| formula | space group | system | method | average volume per atom [A^3/atom] | experiment |
|---|---|---|---|---|---|
| Bi2 Br1 I1 Mg2 S4 | Cm | - | r2SCAN | 25.1 | - |
| Rb2KAs | P63/mmc | -0.5% biaxial strain in the (0001) plane | HSE06 | 40.8 | - |
| zinc-blende GaN | - | -0.8% biaxial strain in the (001) plane | WC | 11.7 | unstrained GaN (P63mc): volume 11.52 Å³/atom (diffraction) |
| Ba2 Bi1 Cd1 P1 | Cmc2_1 | - | MACE-MPA-0+D3(BJ) (machine-learned potential) | 33.4 | - |